| Compound | Space group | Case | Functional | Remark | Result | observed |
|---|---|---|---|---|---|---|
| Bi₂EuO₄Br | P4/mmm | (102) face, O-terminated, with O and Bi beneath, from the bulk band edges | r²SCAN | - | surface ionization energy 5.76 eV | - |
| Pt₁₄CoV | P4/mmm | - | r²SCAN | - | net magnetic moment 0.17 μB/atom | - |
| Al₇Ag₄ | P1 | neutral Al antisite on the Ag site (site 3 of 4), simulation box of 33 atoms | r²SCAN | - | density of states within about 0.4 eV of the Fermi level 0.296 states/eV per atom | - |
| Rh₃DySi₂ | P6/mmm | - | r2SCAN with spin–orbit coupling | The undoped crystal's own electrons and holes change the coefficient by 10 μV/K or more up to 10²¹ per cm³ at 300 K, up to 10²¹ at 600 K and up to 10²¹ at 900 K, and the second set's often at heavier doping and lower temperature too. Those values, of which some even have their sign reversed, hang on the overlap, and on giving electrons and holes the same relaxation time | undoped conductivity over relaxation time (a, 300 K) 170 ×10¹⁸ per Ω m s; undoped conductivity over relaxation time (a, 600 K) 170 ×10¹⁸ per Ω m s; undoped conductivity over relaxation time (a, 900 K) 170 ×10¹⁸ per Ω m s; undoped conductivity over relaxation time (c, 300 K) 1300 ×10¹⁸ per Ω m s; undoped conductivity over relaxation time (c, 600 K) 1300 ×10¹⁸ per Ω m s; undoped conductivity over relaxation time (c, 900 K) 1300 ×10¹⁸ per Ω m s | - |
| TeO₃ | Pnna | at 600 kelvin | r²SCAN | - | lattice thermal conductivity (a) 10 W/(m K); lattice thermal conductivity (b) 8.6 W/(m K); lattice thermal conductivity (c) 9.2 W/(m K) | - |
| PtIr₂RuLa₈ | P2/m | - | r²SCAN | - | states at the Fermi level per eV per atom of its element (La 5d) 0.87; states at the Fermi level per eV per atom of its element (La 4f) 0.080; states at the Fermi level per eV per atom of its element (Ru 4d) 0.16; states at the Fermi level per eV per atom of its element (Ir 5d) 0.11; states at the Fermi level per eV per atom of its element (Pt 5d) 0.071 | - |
| Fe₂CaBa₃O₉ | P-3m1 | - | HISS | - | net magnetic moment 0.00 μB/atom | - |
| IrRbCs₂Cl₆ | Fm-3m | - | r2SCAN+rVV10 | - | mean phonon frequency (Cs) 42 cm-1; mean phonon frequency (Rb) 102 cm-1; mean phonon frequency (Ir) 148 cm-1; mean phonon frequency (Cl) 173 cm-1 | - |
| Al₅NiCo₂Ir₂ | C2/m | - | GGA-PBEsol | - | computed band gap 0.00 eV | - |
| CdBa₂Te₃ | Pnma | - | r2SCAN+rVV10 | - | distance to the next valence band 0.00 eV | - |
| BaLiSb | P6₃/mmc | holes in the valence band | HSE06 with spin–orbit coupling | - | Seebeck coefficient at 900 K (doping 1e+18 per cm³) 533 μV/K; Seebeck coefficient at 900 K (doping 1e+19 per cm³) 354 μV/K; Seebeck coefficient at 900 K (doping 1e+20 per cm³) 173 μV/K; Seebeck coefficient at 900 K (doping 1e+21 per cm³) 57 μV/K | - |
| Au₂Sr₃P₄ | C2/m | - | r²SCAN | - | states at the Fermi level 0.35 per eV per atom | - |
| PtNiTe₄ | P2/m | - | r2SCAN+rVV10 | - | width of hyperbolic range 0.00 eV; mean interband ε2 from 800 to 2500 nm 42 | - |
| Rb₆HCl₅ | C2/m | - | r2SCAN+rVV10 shifted to the HSE06 gap | - | refractive index at long wavelengths 1.56; electronic permittivity 2.42; refractive index at 589 nm 1.58; birefringence at long wavelengths 0.000; birefringence at 589 nm 0.000; Abbe number 38 | - |
| Ni₂CoP₂O₈ | P2₁ | - | HSE | - | computed least direct gap 4.80 eV | - |
| Zn₃MgS₄ | Pm | - | r²SCAN | - | largest Pockels coefficient 1.23 pm/V; largest n3r 13.7 pm/V; largest n3r over the permittivity along the field 1.68 pm/V | - |
| InScO₃ | R-3 | vacancy on the In sublattice | r2SCAN with HSE06 band edges | further charges may be stable | emission width at 300 K (electron capture at charge -2) 0.70 eV | - |
| V₃Sc₂O₈ | P-1 | - | r2SCAN+U | - | rms displacement at 298 K (Sc, a) 0.065 Å; rms displacement at 298 K (Sc, b) 0.062 Å; rms displacement at 298 K (Sc, c) 0.061 Å; rms displacement at 298 K (V, a) 0.061 Å; rms displacement at 298 K (V, b) 0.061 Å; rms displacement at 298 K (V, c) 0.061 Å | - |
| Ni2HfGeO6 | R3 | - | r2SCAN+U | - | mean on site force constant (Ni) 205 N/m; mean on site force constant (Hf) 363 N/m; mean on site force constant (Ge) 386 N/m; mean on site force constant (O) 230 N/m | - |
| KICl₂ | P6₃/mmc | - | GGA-PBEsol | - | volume 41.2 Å³/atom | KICl2 (P21/c): volume = 33.47 Å³/atom (diffraction) |
| NiMnAs | Pnma | - | r²SCAN | - | mean Bader basin volume (Mn) 11.4 Å³; mean Bader basin volume (Ni) 12.0 Å³; mean Bader basin volume (As) 18.1 Å³ | - |
| Cu₂PdRhSc₄ | R-3m | - | r²SCAN | - | permittivity at 633 nm (ε1) -3.4; permittivity at 633 nm (ε2) 6.4 | - |
| VB3 | R-3m | - | r²SCAN | - | electrons per atom (filled shells, V 3d) 3.9; band centre from the Fermi level (filled shells, V 3d) -2.71 eV; electrons per atom (filled shells, B 2p) 2.5; band centre from the Fermi level (filled shells, B 2p) -5.65 eV | - |
| CsCdBr3 | P63/mmc | electrons | r2SCAN with spin–orbit coupling | - | highest power factor over relaxation time (300 K) 4.0 ×10¹⁰ W/(m K² s); highest power factor over relaxation time (600 K) 12 ×10¹⁰ W/(m K² s); highest power factor over relaxation time (900 K) 22 ×10¹⁰ W/(m K² s) | - |
| C54 TiGe₂ | Fddd | neutral vacancy on the Ge sublattice, germanium-rich environment | r²SCAN | - | formation energy 1.47 eV | - |
| ZnCd₃Se₄ | I-42m | - | r²SCAN | without LO-TO splitting | highest zone-center phonon frequency 202 cm-1 | - |
| HfCaSiO₅ | C2/c | vacancy on the O sublattice, Wyckoff 4e, x = 0, y = 0.09, z = 0.25 | r2SCAN with HSE06 band edges | further charges may be stable | transition level above valence band (-1/-2) 6.13 eV; transition level below conduction band (-1/-2) 0.58 eV | - |
| V₃CSb | Cmcm | - | r²SCAN | - | states at the Fermi level 0.61 per eV per atom | - |
| stannite Ag2CdGeSe4 | I-42m | Ag vacancy | r2SCAN+rVV10 with HSE06 band edges | - | transition level above valence band (0/-1) 0.05 eV; transition level below conduction band (0/-1) 0.82 eV | - |
| Pt8ZnAl2 | C2/m | - | r²SCAN | - | states at the Fermi level per eV per atom of its element (Pt 5d) 0.69; states at the Fermi level per eV per atom of its element (Zn 3d) 0.010; states at the Fermi level per eV per atom of its element (Al 3p) 0.18 | - |
| ScNiGa₂ on GaAs(110) | - | - | r2SCAN with HSE06 band edges | this method failed its lab check | electron barrier 0.43 eV; hole barrier 0.80 eV | - |
| Sn₃PtSr₂ | Fmmm | - | r²SCAN | - | resistivity times mean free path along worst axis 50.2 ×10⁻¹⁶ Ω m² | - |